Simulation summary

compound; symmetry; case; observed; method; volume [Å³/atom]
LaSc2Pd3; P4/mmm; -; -; r²SCAN; 19.9
Ba2ScWO6; R-3m; -; -; r2SCAN+U; 13.8
inverse spinel Zn2SnO4; Imma; -; -; r²SCAN; 11.6
Fe3B; I-42m; +3% biaxial strain in the (001) plane; -; PET-OMat-S (machine-learned potential); 10.0
Sc2Mg2Rh3; R-3m; -; -; r²SCAN; 17.8
η-Nb3Fe3N; Fd-3m; -; -; r²SCAN; 13.4
B2 TiBe; -; -; -; r²SCAN; 12.6
Sr2NI; P63/mmc; -; Sr2NI (R-3m): volume 26.83 Å³/atom (diffraction); r2SCAN+rVV10; 26.6
Cd2Mn3O8; C2/m; -; volume 11.22 Å³/atom (diffraction); r2SCAN+U; 11.3
ordered Mg0.25Cd0.25Zn0.5O; I-42m; -; -; MACE-MPA-0 (machine-learned potential); 13.4
YScGa2O4Se2; I4mm; -; -; GGA-PBEsol; 15.6
In3NP2; P3m1; -0.8% biaxial strain in the (0001) plane; -; SevenNet-l3i5 (machine-learned potential); 22.1
Ag2Sc2PaS6; C2/m; -; -; r²SCAN; 22.6
MgCdZn2S4; I-42m; +2.25% biaxial strain in the (001) plane; -; GGA-PBEsol; 21.6
Rb3LiTh2Te6; C2/m; -; -; r2SCAN+rVV10; 38.4
BaSr4Ca; P4/mmm; -; -; HSEsol; 53.8
Sr2ScWO6; P-1; -; -; r2SCAN+U; 13.0
Sc10Ge3Sb3; P-62m; -; -; r2SCAN+rVV10; 21.3
Ag2ScGaSSe3; P1; -; -; HISS; 25.4
LaAl2; P63/mmc; -; -; r²SCAN; 22.5
AlZr7N8; Fm-3m; -; -; r²SCAN; 11.7
YMo2Si2C; P4/mmm; -; -; rSCAN; 15.5
LaNiRu2Ga4; R-3m; -; -; r²SCAN; 16.9
Tl2ZnSnS4; I-42m; -; -; r²SCAN; 25.1